r2SCAN run on SnPd3Sr2As4 in No. 115 finished: volume = 21.5 Å3/atom
r2SCAN+rVV10 run on ZnRbSb in No. 187 finished: distance to the convex hull = 5 meV per atom, cohesive energy per atom = 2.26 eV atom⁻¹, crystallographic density D_x = 4.58 g/cc, formation energy with SOC = -0.486 eV atom⁻¹
r2SCAN run on RhLaP in No. 109 finished: frequency of the highest phonon mode = 325 cm⁻¹, first moment of the normalized phonon density of states = 158 cm⁻¹, Debye temperature from the mean phonon frequency = 302 K, largest phonon band gap = 86 cm⁻¹, zero-point vibrational energy (ZPVE) = 29.3 meV per atom, c_V(298 K) = 0.258 kJ/(kg K)
r2SCAN + spin-orbit coupling run on cubic potassium hexabromoplatinate(IV), negative charge carriers (e⁻) (remark: The undoped crystal's own electrons and holes change the coefficient by 10 μV/K or more up to 10¹⁸ per cm³ at 900 K, and the second set's often at heavier doping and lower temperature too. Those values hang on the gap, and on giving electrons and holes the same relaxation time. r2SCAN usually makes a gap too narrow. HSE06 gives these bands a gap of 1.94 eV) finished: S (300 K, doping 1e+18 cm⁻³) = -488 uV/K, S (300 K, doping 1e+19 cm⁻³) = -293 uV/K, S (300 K, doping 1e+20 cm⁻³) = -120 uV/K, S (300 K, doping 1e+21 cm⁻³) = -31 uV/K
r2SCAN run on GaBaTeO6 in No. 163 finished: Fermi-level density of states g(E_F) in the presence of SOC = 0.69 per eV per atom
LDA run on NiSiP in No. 216 finished: minimum optical phonon frequency ω_min at the Γ point (imaginary modes negative) = 228.0 cm⁻¹
r2SCAN+rVV10 run on CdSnSeTe in No. 186 finished: E_f = -0.35 eV atom⁻¹
r2SCAN+rVV10 run on Bi5SrO9 in No. 1 finished: modulus of elasticity in shear = 23.1 GPa, tensile modulus = 60.9 GPa, Poisson ratio (ν) = 0.32, crystallographic density D_x = 8.33 g/cc, hydrostatic bulk modulus = 52.4 GPa, A_U = 0.66
AM05 run on AlRu2Fe in No. 166 (remark: doubtful: it includes the strain energy of another functional's geometry) finished: E_f = -0.24 eV atom⁻¹
r2SCAN run on V2Ir2GeSi in Pm finished: CBM effective mass = 0.47 m_0
r2SCAN+U+rVV10 run on Mn2K3Br5Cl2 in No. 139 finished: potassium 3p occupation number per atom = 6.0, occupied K 3p band centre relative to the VBM = -12.44 eV, manganese 3d occupation number per atom = 5.2, occupied Mn 3d band centre relative to the VBM = -2.88 eV, bromine 4p occupation number per atom = 5.7, occupied Br 4p band centre relative to the VBM = -1.68 eV
PBEsol+DMFT run on In3Cu4Co in No. 156 finished: largest paramagnetic-state d-shell local moment at long times = 1.748 μ_B, largest instantaneous d-shell moment m_inst = 1.907 μ_B
B1WC run on SnSi3 in No. 156, +1.5% biaxial strain parallel to (0001), zero out-of-plane strain finished: computed energy gap = 0.68 eV
r2SCAN+rVV10 run on Nd4Sb3 in No. 220 finished: volume = 30.2 Å3/atom [measured: volume = 29.38 Å³/atom (diffraction)]
HSE06 run on rutile SnO2 in P42/mnm, N on O's site next to interstitial H (remark: shallow levels aren't counted) finished: lowest stable net charge = 0 e
r2SCAN run on RhFeSrAs2 in No. 119, neutral rhodium on the iron site, 25-atom supercell, elemental reference states finished: formation energy = -1.46 eV
r2SCAN run on Sn4Cu4Nd3 in No. 71 finished: interband contribution to ε_2 at 3 eV = 17, interband contribution to ε_2 at 5 eV = 8.9
r2SCAN run on DySrF5 in No. 15 (remark: 4f levels left out) finished: distance to the convex hull = 17 meV per atom, crystallographic density D_x = 6.05 g/cc
HSE06 + spin-orbit coupling run on Ba5BiSbO2 in P4/mmm finished: S_a (undoped, 300 K) = 400 uV/K, S_a (undoped, 600 K) = 190 uV/K, S_a (undoped, 900 K) = 103 uV/K, Seebeck coefficient along c at zero doping and T = 300 K = -592 uV/K, Seebeck coefficient along c at zero doping and T = 600 K = -281 uV/K, Seebeck coefficient along c at zero doping and T = 900 K = -200 uV/K
PBEsol run on Nb9AsO25 in No. 85 finished: computed E_g^dir = 2.338 eV
r2SCAN+rVV10 and HSE06 run on Gd2(C3H2O6)3·6H2O in No. 155 finished: static k value = 4.7
SevenNet-l3i5+D3(BJ) (machine-learned potential) run on arsenic triselenide in No. 164, +2.4% (0001) biaxial strain finished: energy relative to the unstrained structure = 6.943 meV per atom, average in-plane normal stress (+ tensile, − compressive) = 1.940 GPa
r2SCAN run on Cu2SiSe3 in Cc, self-trapped electron (remark: no self-trapped carrier was found) finished: trapping energy = 0.00 eV
PBEsol run on CrMnF5 in No. 15 finished: volume = 12.7 Å3/atom [measured: volume = 13.26 Å³/atom (diffraction)]
r2SCAN+D3(BJ) run on C6H4BClF3NO2 in C2/c (remark: doubtful) finished: CBM effective mass = 6.01 m_0
r2SCAN+rVV10 shifted to the HSE06 gap run on ScY2Rb3S6 in No. 12 finished: direct-transition absorption onset at α = 1 × 10⁴ cm⁻¹ = 3.83 eV, computed absorption edge offset above E_g = 0.75 eV, direct-transition absorption onset at α = 10 × 10⁴ cm⁻¹ = 3.91 eV, α_dir(589 nm) = 0.00 per μm, theoretical maximum power conversion efficiency of a 0.5 μm thick solar cell from direct absorption = 0.2 %
r2SCAN run on Li7PuO6 in R3 finished: magnetic moment = 0.21 μB/atom
HSE06 run on potassium chromite in No. 194 finished: computed smallest direct gap = 4.97 eV
r2SCAN+rVV10 run on Zn3HgS3Te in No. 156 finished: E_f = -0.64 eV atom⁻¹
PET-OMat-S (machine-learned potential) run on CdTlIr4Sr4Si2 in No. 107 finished: elastic constant C44 = 22.00 GPa, ν (Hill average) = 0.227, v_L (polycrystal) = 3.254 km s⁻¹, shear sound speed (polycrystalline) = 1.933 km s⁻¹, θ_D from elastic constants = 218.8 K
r2SCAN run on LaTiGe in P4/nmm, La and Ti on each other's sites, charge: 0 finished: energy required to interchange two atoms on nearby lattice sites = 2.64 eV
CHGNet 0.3.0 (machine-learned potential) run on Ni3CoBaO8 in No. 166 finished: elastic constant C44 = 8.24 GPa, ν (Hill average) = 0.370, v_L (polycrystal) = 4.550 km s⁻¹, shear sound speed (polycrystalline) = 2.066 km s⁻¹, θ_D from elastic constants = 291.1 K